First-principles data

| Formula | Space group | System | Theory | Remark | Result | experiment |
|---|---|---|---|---|---|---|
| Ag5(PO4)Se | P4/nmm | - | r2SCAN meta-GGA | - | field gradient Vzz (P) -0.108 ×10²¹ V/m²; field gradient's asymmetry (P) 0.00; field gradient Vzz (O) 7.53 ×10²¹ V/m²; field gradient's asymmetry (O) 0.11; quadrupole coupling size (O) 4.66 MHz; highest NQR line (O) 1.40 MHz | - |
| Co₃GaC | Pm3̄m | - | r2SCAN meta-GGA | - | formation energy 0.03 eV/atom | - |
| Y₃Rh₉B₂As | P3̄m1 | - | r2SCAN meta-GGA | - | field gradient Vzz (B) 0.00 ×10²¹ V/m²; field gradient Vzz (As) -0.60 ×10²¹ V/m²; field gradient's asymmetry (As) 0.00; quadrupole coupling size (As) 4.52 MHz; highest NQR line (As) 2.26 MHz | - |
| Pm3̄m Pd₃Sn(100) deposited on Pm3̄m Cu₃Au(100) | - | - | r2SCAN+rVV10 | - | work of separation 3.51 J/m²; shortest distance across 2.48 Å; contact potential 0.46 eV | - |
| Mg₂SeS | R3̄m | holes | HSE06 + SOC | - | Seebeck coefficient at 900 K (doping 1e+18 per cm³) 666 μV/K; Seebeck coefficient at 900 K (doping 1e+19 per cm³) 469 μV/K; Seebeck coefficient at 900 K (doping 1e+20 per cm³) 279 μV/K; Seebeck coefficient at 900 K (doping 1e+21 per cm³) 131 μV/K | - |
| CuCd₄O₅ | C2/m | - | r2SCAN+U | - | formation energy -1.18 eV/atom | - |
| SrAg2F8 | I422 | - | LC-ωPBE | - | onset of strong absorption (10 per μm) 9.952 eV; reflectance at 589 nm 3.126 %; refractive index at 589 nm 1.429; extinction coefficient at 589 nm 0.000; refractive index at 193 nm 1.503; extinction coefficient at 193 nm 0.000 | - |
| CdMn₂Br₆ | C2/m | - | r2SCAN+U+rVV10 | - | electrons per atom (filled shells, Cd 4d) 10; band centre from the valence band top (filled shells, Cd 4d) -7.53 eV; electrons per atom (filled shells, Mn 3d) 5.2; band centre from the valence band top (filled shells, Mn 3d) -3.21 eV; electrons per atom (filled shells, Br 4p) 5.6; band centre from the valence band top (filled shells, Br 4p) -2.09 eV | - |
| pyrite-type ZnO₂ | - | - | PET-MAD-S 1.6 (machine-learned potential) | without LO-TO splitting | highest zone-center phonon 880 cm-1 | - |
| CaC2-type LuC₂ | I4/mmm | - | HSEsol | - | lattice constant a 3.537 Å; lattice constant c 5.995 Å | a = 3.563, c = 5.964 Å (diffraction) |
| CuMgMo₂N₃ | P3m1 | - | r2SCAN meta-GGA | - | magnetic moment 0.00 μB/atom | - |
| TaPt2S2Se4 | P3m1 | - | rVV10 | - | lowest optical phonon at the zone centre (negative if imaginary) 21.21 cm⁻¹ | - |
| Sr₄NiO₆ | R3̄c | - | r2SCAN+U | - | volume 14.2 Å³/atom | - |
| MgIn₂Se₄ | I422 | - | BEEF-vdW | - | volume 27.6 Å³/atom | - |
| CaIr₂SiSn | I4mm | - | DFT (PBEsol) | - | density of states within about 0.2 eV of the Fermi level 0.303 states/eV per atom; shear modulus (Hill average) 66.44 GPa; Young's modulus (Hill average) 169.1 GPa; elastic constant C11 225.3 GPa; elastic constant C12 96.17 GPa; elastic constant C13 77.44 GPa | - |
| BaBi2CuS4 | Cmcm | - | r2SCAN+rVV10 | - | absorption of a small sphere in water (400 to 700 nm) 7.7 μm²/μm³; absorption of a small sphere in water (700 to 1350 nm) 3.7 μm²/μm³ | - |
| I4/mmm VNi₃(001) deposited on P4₂/nmc ZrO₂(001) | - | - | r2SCAN+rVV10 | this method failed a lab check: work of separation | work of separation 3.02 J/m² | - |
| LaZrPd₂Ge₂ | P3̄m1 | - | MACE-MPA-0 (machine-learned potential) | - | elastic constant C44 43.62 GPa; Poisson's ratio (Hill average) 0.305; longitudinal speed of sound in a polycrystal 4.426 km/s; transverse speed of sound in a polycrystal 2.345 km/s; elastic Debye temperature 285.3 K | - |
| Mg5Rh4Au | P4/mmm | - | r2SCAN meta-GGA | - | width of hyperbolic range 0.00 eV; mean interband ε2 from 800 to 2500 nm 30 | - |
| FeGa | R-3m | - | r2SCAN meta-GGA | - | bulk modulus 129 GPa | - |
| CuScHfS₄ | Imma | - | r2SCAN meta-GGA | - | cohesive energy with spin-orbit coupling 5.32 eV/atom | - |
| Rb₂Pu₂O₇ | Imma | - | r2SCAN meta-GGA | - | magnetisation 0.18 T | - |
| Zr₂TiGe₃N₈ | P2₁/m | - | r2SCAN meta-GGA | - | magnetic moment 0.00 μB/atom | - |
| Bi6TeO12 | R-3 | O vacancy, site 18f at 0.04 0.2 0.39, in the growth that favours it most | r2SCAN+rVV10 with HSE06 band edges | further charges may be stable | formation energy with Fermi level at valence band top (charge +2) -2.35 eV; formation energy with Fermi level at valence band top (charge +1) -0.01 eV; formation energy with Fermi level at valence band top (charge 0) 1.77 eV | - |
| CaHfO₃ | Cmcm | - | r2SCAN meta-GGA | - | r2SCAN gap without the coupling 4.57 eV | - |
| BaLaTcN4 | P21/m | - | r2SCAN meta-GGA | - | electrons per atom (filled shells, Ba 5p) 6.0; band centre from the valence band top (filled shells, Ba 5p) -11.64 eV; electrons per atom (filled shells, La 5d) 1.4; band centre from the valence band top (filled shells, La 5d) -2.12 eV; electrons per atom (filled shells, La 4f) 0.2; band centre from the valence band top (filled shells, La 4f) -1.08 eV | - |
| P6/mmm YSi2(11-20) on Cmcm YGe3(001) | - | - | r2SCAN+rVV10 | - | work of separation 1.49 J/m²; shortest distance across 2.46 Å; contact potential -0.287 eV | - |
| Mn₆RuPt | P4/mmm | - | r2SCAN meta-GGA | - | electrons per atom (filled shells, Mn 3d) 5.6; band centre from the Fermi level (filled shells, Mn 3d) -3.28 eV; electrons per atom (filled shells, Ru 4d) 7.7; band centre from the Fermi level (filled shells, Ru 4d) -2.34 eV; electrons per atom (filled shells, Pt 5d) 9.1; band centre from the Fermi level (filled shells, Pt 5d) -4.07 eV | - |
| Ruddlesden-Popper Sr₂HfO₄ | - | Li_Sr | DD-RSH-CAM | further charges may be stable; The perfect crystal gains by a distortion that a defect or a carrier set off in another calculation, so it is probably unstable at 0 K, and these numbers are for the undistorted form | transition level above valence band (+1/-1) 2.02 eV; transition level below conduction band (+1/-1) 4.69 eV | - |
| AgCu₂NbSe₄ | P4̄2m | Seᵢ, growth conditions giving the lowest defect formation energy | r2SCAN+rVV10 with HSE06 band edges | - | formation energy with Fermi level in mid gap 1.58 eV | - |
| YBiO₄ | P2₁/c | - | r2SCAN meta-GGA | - | shear modulus 63 GPa; Young's modulus 165 GPa | - |
| K₃La₃HfS₈ | R3̄m | - | r2SCAN+rVV10 | - | electrons per atom (filled shells, S 3p) 4.9; band centre from the valence band top (filled shells, S 3p) -1.25 eV | - |